Simulation summary

| formula | symmetry | case | experiment | theory | remark | result |
|---|---|---|---|---|---|---|
| HgBiF5 | No. 156 | - | - | r2SCAN meta-GGA | - | total magnetic moment per atom 0.00 μ_B/atom |
| Mn4RbAsS3 | No. 107 | - | - | r²SCAN+rVV10 | - | density ρ 4.09 g/cc; decomposition energy (negative if stable) 82 meV per atom; cohesive energy of the solid 3.93 eV atom⁻¹ |
| L12 titanium trialuminide | No. 221 | - | TiAl3 (DO22, I4/mmm): formation enthalpy -146.4 kJ/mol (298 K) | r2SCAN meta-GGA | - | E_form -0.41 eV atom⁻¹ |
| Al2InPt2 | No. 194 | - | - | r2SCAN meta-GGA | - | density ρ 10.07 g/cc; cohesive energy of the solid 5.03 eV atom⁻¹; density of states at the Fermi level 0.354 per eV per atom |
| elemental barium | No. 139 | - | - | RPBE | - | near-Fermi-level density of states (DOS, window half-width ≈ 0.4 eV) 0.984 states/eV per atom; ħω_p (directional average) 2.952 eV; direction-averaged ρλ 27.88 10⁻¹⁶ Ω m²; structural energy difference ΔE relative to the bcc phase -1.34 meV per atom |
| Sn2BiNaTe4 | No. 65 | - | - | r²SCAN+rVV10 | - | E_form -0.46 eV atom⁻¹ |
| Sc2GeSiO7 | Cm | - | - | MACE-MPA-0 (machine-learned potential) | - | lowest optical-branch frequency at the BZ center (negative for an imaginary mode) 91.69 cm-1 |
| delafossite silver indium oxide | - | +0.5% isotropic strain within the (0001) plane | AgInO2 (delafossite, R-3m): electron mobility 1.4 cm²/(V s) (film, 3.3e+20 carriers per cm³, 298 K, Hall mobility, n-type, Sn doped) | PBEsol on HSE06 bands + spin-orbit coupling | - | electron mobility averaged over all directions at room temperature 336.4 cm²/(V s); average electron mobility μ_e parallel to the strain plane at room temperature 301.9 cm²/(V s); electron drift mobility at room temperature, perpendicular to the strain plane 405.4 cm²/(V s); one-third of the trace of the hole mobility tensor at room temperature 15.25 cm²/(V s); mean mobility of holes parallel to the strained plane at room temperature 16.75 cm²/(V s); hole mobility perpendicular to the strained plane at room temperature 12.26 cm²/(V s) |
| Cs2CuF6 | I4/mmm | - | Cs2CuF6 (Fm-3m): volume 19.41 Å³/atom (diffraction) | r2SCAN meta-GGA | - | average volume per atom 19.8 Å3/atom |
| aluminium antimonate | No. 30 | - | - | DFT (PBE) | - | computed E_g 1.77 eV |
| KCrCl3 | C2/c | - | KCrCl3 (phase not stated): formation enthalpy -203.7 kcal/mol | r²SCAN+U | - | E_form -1.72 eV atom⁻¹ |
| Co2NiO6 | No. 162 | double counting: following, kelvin: 600 | - | PBEsol+DMFT at 600 K | - | DMFT magnetic-ion character of the band-edge states (lesser of the two edge values, 0 if there is no gap or a broad band defines it) 0.0 % |
| rock-salt lanthanum monosulphide | - | - | a = 5.84 Å (rock-salt), density 5.61 g/cm³ (x-ray) | DFT (PBEsol) | - | unit-cell edge length a 5.805 Å; density ρ 5.805 g/cc; mean nearest-neighbor separation 2.903 Å |
| ScCrO3 | R-3 | - | - | r²SCAN+U | - | density ρ 4.50 g/cc; decomposition energy (negative if stable) 51 meV per atom |
| PtRuTa2 | No. 139 | - | - | r2SCAN meta-GGA | - | ρλ perpendicular to the c-axis 7.133 10⁻¹⁶ Ω m²; ρ × λ parallel to the c axis 13.73 10⁻¹⁶ Ω m² |
| AlGa2SbAs2 | No. 156 | - | - | PET-OMAD-S (machine-learned potential) | without LO-TO splitting | highest-frequency Γ mode without LO–TO splitting 327 cm-1 |